formula	symmetry	system	theory	result	measured
BaPd2Ga2Al	Cmcm	-	DFT (r2SCAN)	energy above hull 39 meV/atom; cohesive energy 3.97 eV/atom; states at Fermi level 0.42 per eV per atom; unenhanced Sommerfeld coefficient 6.00 mJ/(mol K²); density 7.14 g/cm³	-
LuRu3B2	P6/mmm	double counting: fixed, kelvin: 600	PBEsol+DMFT at 600 K with a fixed double counting, paramagnetic	paramagnet's gap by DMFT 0.0 eV; mass enhancement by DMFT 1.20; electronic heat capacity coefficient γ by DMFT, per formula unit 9.4 mJ/(mol K²); paramagnet's largest lasting local moment along one axis by DMFT 0.10 μB; largest instantaneous local moment along one axis by DMFT 1.52 μB	LuRu3B2 (P6/mmm): band gap 0 eV (a metal, no gap), Sommerfeld coefficient 15.18 mJ/(mol K²) (from the normal state's specific heat, on a polycrystal)
YRhPt2Ge2	P-3m1	-	DFT (r2SCAN)	energy above hull 57 meV/atom; cohesive energy 5.65 eV/atom; states at Fermi level 0.40 per eV per atom; unenhanced Sommerfeld coefficient 5.70 mJ/(mol K²); density 11.63 g/cm³; formation energy with spin-orbit coupling -0.851 eV/atom	-
BaV2Sb2	P-1	-	PET-OMat, harmonic, at constant volume, on a structure that the potential relaxed and DFT didn't	harmonic heat capacity at 298 K by a learned potential 118.5 J/(mol K)	-